Crystal & Symmetry & System & experiment & Method & Remark & Result \\
\hline
yttrium tin selenide (Y$_2$SnSe) & I4$_1$/amd, No. 141 & - & - & r2SCAN+rVV10 & - & shear modulus 41.9 GPa; Young's modulus 104 GPa; Poisson ratio 0.24; density 5.78 g/cm³; hydrostatic bulk modulus 67.6 GPa; universal anisotropy index 1.2 \\
Ag4Mn3Te8 & R-3m & - & - & DFT-HSE06 & - & calculated band gap 0.00 eV \\
Y5AuZn2 & I4/mcm & - & - & DFT-r2SCAN & - & plasma frequency 1.89 eV; rms Fermi velocity 1.89 ×10⁵ m/s; resistivity times mean free path 29.3 ×10⁻¹⁶ Ω m²; lowest plasma frequency 1.53 eV; highest plasma frequency 2.04 eV; resistivity times mean free path along best axis 26.4 ×10⁻¹⁶ Ω m² \\
chromium iridium oxide (CrIrO$_4$) & Cmmm, No. 65 & - & - & DFT-r2SCAN & - & density 8.42 g/cm³; energy above competing phases 2 meV/atom; cohesive energy 5.24 eV/atom; states at Fermi level 0.28 per eV per atom \\
URhIn intermetallic & P-62m, No. 189 & (0001) biaxial strain, ε = +0.5% & - & DFT-PBEsol & - & density of states within about 0.2 eV of the Fermi level 2.047 states/eV per atom; spin polarisation near the Fermi level 57.61 %; largest spin moment on one atom 1.697 μB; energy relative to the unstrained cell 0.474 meV/atom; mean in-plane stress, positive in tension 0.464 GPa \\
Ir2NbScSb2 & Pmn2_1 & - & - & DFT-r2SCAN & - & largest Pockels coefficient 0.65 pm/V; largest n3r 41.3 pm/V; largest n3r over the permittivity along the field 1.81 pm/V \\
CaPdGaSn intermetallic & R3m, No. 160 & - & - & DFT-r2SCAN & - & states at the Fermi level 0.36 per eV per atom \\
hcp scandium & P6$_3$/mmc, No. 194 & - & linear thermal expansion coefficient = 7.6 10⁻⁶/K (in the basal plane, 295 K, CRC Handbook rare-earth table), linear thermal expansion coefficient = 15.68 10⁻⁶/K (α, hcp, along c, 298 K) & DFT-r2SCAN & - & thermal expansion at 300 K (a) 10.8 ppm/K; thermal expansion at 300 K (b) 10.8 ppm/K; thermal expansion at 300 K (c) 8.0 ppm/K \\
rubidium lead iridium hydride (RbPbIrH$_6$) & F-43m, No. 216 & - & - & DFT-PBEsol & doubtful: the cell is unstable against strain in DFT & elastic constant C11 58.81 GPa; elastic constant C12 26.34 GPa; elastic constant C44 -30.22 GPa \\
barium titanium niobium oxide (Ba$_3$TiNb$_4$O$_{15}$) & Pc, No. 7 & - & - & DFT-r2SCAN & - & calculated band gap 2.75 eV \\
BaCa$_3$Rh intermetallic & Imm2, No. 44 & - & - & DFT-r2SCAN & - & states at the Fermi level per eV per atom of its element (Ba 5d) 0.73; states at the Fermi level per eV per atom of its element (Ca 3d) 0.37; states at the Fermi level per eV per atom of its element (Rh 4d) 0.16 \\
silver chromium uranium sulfide (AgCrUS$_4$) & Imma, No. 74 & - & - & DFT-r2SCAN & - & states at Fermi level with spin-orbit coupling 0.09 per eV per atom \\